Simulation summary

tetragonal Co₃Ti₂ (I4/mmm, no. 139) by r²SCAN → bulk modulus 162 GPa
MgVSiO4 (Imma) by r²SCAN → bulk modulus 198 GPa
cubic InPt₄Er (F4̄3m, no. 216) by r²SCAN → bulk modulus 183 GPa
orthorhombic CoV₂Ti (Immm, no. 71) by PBEsol → bulk modulus 196 GPa
orthorhombic ZnCu₂GeTe₄ (Aem2, no. 39) by MACE-MPA-0 (machine-learned potential) → bulk modulus 44 GPa
cubic Ni₂CaSrH₆ (Fm3̄m, no. 225) by r²SCAN → bulk modulus 94 GPa
hexagonal PtGdAs (P6₃/mmc, no. 194) by r²SCAN → bulk modulus 119 GPa
hexagonal La₂O₃ (P3̄m1, no. 164) by HISS → bulk modulus 129 GPa [observed: bulk modulus = 102 GPa (powder, high-pressure X-ray diffraction)]
Sc2Ir5B4 (Fmmm) by r²SCAN → bulk modulus 236 GPa
triclinic Ta₂Bi₄O₁₁ (P1̄, no. 2) by r²SCAN → bulk modulus 88 GPa
trigonal MnSrAsO₆ (P312, no. 149) by r2SCAN+U → bulk modulus 115 GPa
tetragonal SnZrBa₂N₄ (I4̄, no. 82) by optB88-vdW → bulk modulus 78 GPa
hexagonal ordered TaSe₀.₅S₁.₅ (P6̄m2, no. 187) by r2SCAN+rVV10 → bulk modulus 53 GPa
tetragonal Hg₄BeSe₅ (I4̄, no. 82) by PET-OMat-S (machine-learned potential) → bulk modulus 46 GPa
tetragonal Zn₂GeSiP₄ (I4̄, no. 82) by r²SCAN → bulk modulus 89 GPa
tetragonal Pd₉Ti₇Sb₉ (P4̄n2, no. 118) by r²SCAN → bulk modulus 118 GPa
Pd5GeBi (P4/mmm) by r²SCAN → bulk modulus 146 GPa
hexagonal AlCu₃Zr₂ (P6₃/mmc, no. 194) by r²SCAN → bulk modulus 128 GPa
CaAuMgSi2 (I-4m2) by HSE06 → bulk modulus 77 GPa
orthorhombic CsAsCl₄ (Pbcm, no. 57) by r²SCAN → bulk modulus 8 GPa
ScPO4 (Cmcm) by r²SCAN → bulk modulus 102 GPa
cubic W₅Ta₃ (Im3̄m, no. 229) by r²SCAN → bulk modulus 276 GPa
orthorhombic CaSrGe (Pnma, no. 62) by r²SCAN → bulk modulus 36 GPa
tetragonal Ni₂ZnO₄ (I4₁/a, no. 88) by r²SCAN → bulk modulus 199 GPa